DFT results

## wurtzite SiC
Tersoff (force field) results
cell volume per atom: 10.1 A^3/atom
experimental value: volume 10.34 Å³/atom (diffraction)

## Be6S5O (P31m, No. 157), +1.6% biaxial strain in the (0001) plane
DFT (PBEsol) results
cell volume per atom: 13.1 A^3/atom

## In4SbSe3 (I4/mmm, No. 139)
r2SCAN+rVV10 results
cell volume per atom: 25.4 A^3/atom

## LiNbFePb (F-43m, No. 216)
SevenNet-0+D3(BJ) (machine-learned potential) results
cell volume per atom: 14.6 A^3/atom

## CdAl4P4Se (I-4, No. 82)
r2SCAN meta-GGA results
cell volume per atom: 21.9 A^3/atom

## YbAl2Si2O8 (P-3c1, No. 165)
r2SCAN meta-GGA results
cell volume per atom: 13.0 A^3/atom

## chalcopyrite LiInSe2
HSE06+D3 results
cell volume per atom: 24.7 A^3/atom

## ScTiP2 (R-3m, No. 166)
DFT (PBEsol) results
cell volume per atom: 16.4 A^3/atom

## SrAgScF6 (P-31c, No. 163)
r2SCAN meta-GGA results
cell volume per atom: 16.4 A^3/atom

## β-PbO2, +0.5% biaxial strain in the (110) plane
SCAN+rVV10 results
cell volume per atom: 14.1 A^3/atom
experimental value: unstrained PbO2 (P42/mnm): volume 13.87 Å³/atom (diffraction)

## Ti2ZrVGe2 (P-4m2, No. 115), -0.5% biaxial strain in the (001) plane
r2SCAN meta-GGA results
cell volume per atom: 16.7 A^3/atom

## ZrTiTe4 (P2/m, No. 10)
vdW-DF3-opt1 results
cell volume per atom: 27.7 A^3/atom